Simulation summary

MACE-MPA-0 (machine-learned potential) predicts that chalcopyrite AlAgSe<sub>2</sub> (-0.5% uniaxial strain along [001]) has a V/N of 25.4 A^3/atom. Measurements on unstrained AlAgSe2 (I-42d) find a volume of 23.83 Å³/atom (diffraction).
r2SCAN gives Zn<sub>4</sub>AuIr<sub>2</sub> (space group Cmmm) a nearest-neighbour Zn–Zn distance of 2.50 Å, a NN Ir–Zn separation of 2.59 Å and a NN Au–Zn separation of 2.60 Å.
r2SCAN gives painite (CaAl<sub>9</sub>ZrO<sub>18</sub>B) a vibrational free energy F<sub>vib</sub> at T = 50 K of 92 meV/atom, a vibrational free energy F<sub>vib</sub> at T = 100 K of 91 meV/atom, a vibrational free energy F<sub>vib</sub> at T = 200 K of 87 meV/atom, a vibrational free energy F<sub>vib</sub> at T = 298 K of 78 meV/atom, a vibrational free energy F<sub>vib</sub> at T = 600 K of 18 meV/atom and a vibrational free energy F<sub>vib</sub> at T = 1000 K of -113 meV/atom.
r²SCAN+rVV10 with HSE06 band edges gives a Pt vacancy in PtOF<sub>2</sub> (space group Pca2<sub>1</sub>) (in equilibrium with the phases into which the crystal would decompose) (remark: further charges may be stable) a defect formation energy at mid-gap of 5.13 eV.
r²SCAN+U+rVV10 predicts that CoO2 (space group Cm) has a Bader volume averaged over Co sites of 6.7 Å³ and a Bader volume averaged over O sites of 11.4 Å³.
HSE06 predicts that the inner-shell 2p3/2 electrons of S atoms in CoBaOS (space group Cmcm) has a core-electron binding energy (CEBE) measured from the VB top of 159.85 eV.
HSE06+D3(BJ) predicts that CdHgSb4S8 (space group C2/m) has a directional harmonic mean hole mass ⟨1/m<sub>h</sub>*⟩⁻¹ of 0.641 m_0, a Hill-averaged shear modulus G<sub>H</sub> of 16.73 GPa, an E<sub>VRH</sub> of 43.80 GPa, a highest Γ-point phonon frequency of the simulation cell of 358.9 cm⁻¹, a mixing enthalpy with respect to C2/m HgSb<sub>2</sub>S<sub>4</sub> and C2/m CdSb<sub>2</sub>S<sub>4</sub> of 10.76 meV/atom and a Poisson's ratio (Voigt–Reuss–Hill average) of 0.309.
r²SCAN+rVV10 predicts that Sr2ZnSbAs (space group Cmc21) has a C<sub>11</sub> of 110 GPa, a C<sub>12</sub> of 28.8 GPa, a C<sub>13</sub> of 17.7 GPa, a C<sub>22</sub> of 71.6 GPa, a C<sub>23</sub> of 18.4 GPa and a C<sub>33</sub> of 63.0 GPa.
HSE06 predicts that Ga<sub>4</sub>CdAs<sub>2</sub>Se<sub>4</sub> (space group C222) has a calculated band gap E<sub>g</sub> of 1.56 eV.
r2SCAN gives ZnCdBeTe<sub>2</sub>Se (space group C2) a directional harmonic mean hole mass ⟨1/m<sub>h</sub>*⟩⁻¹ of 0.291 m_0.
HSE06 predicts that Ga<sub>2</sub>Ag<sub>3</sub>Sr (space group C2/m) (remark: doubtful: it includes the strain energy of another functional's geometry) has a formation energy of -0.22 eV per atom.
PET-OMat-S (machine-learned potential) gives NiRh<sub>3</sub> (space group P-6m2) (remark: not the ground state) a softest optical mode frequency at q = 0 (negative if unstable) of 91.06 cm⁻¹.
r²SCAN+rVV10 predicts that the SiC (110) (F-43m)/NaMgF<sub>3</sub> (001) interface has an interface separation energy of 1.99 J/m², a minimum distance across the interface d<sub>min</sub> of 1.74 Å and an interfacial dipole shift of 2.66 eV.
r²SCAN+rVV10 with HSE06 band edges predicts that the AlF<sub>3</sub> (10−10)–Tl (0001) interface has an n-SBH of 1.38 eV.
r2SCAN predicts that MgSrSbF(100) surface (space group P4/nmm) (terminated by MgSrSbF over MgSrSbF, from the bulk band edges) has a surface ionization energy of 3.94 eV.
r²SCAN+rVV10 with HSE06 band edges gives Gd<sub>2</sub>O<sub>3</sub> (110)/PbS (100) (remark: 4f levels left out) a valence band offset of the film with respect to the substrate of -2.62 eV.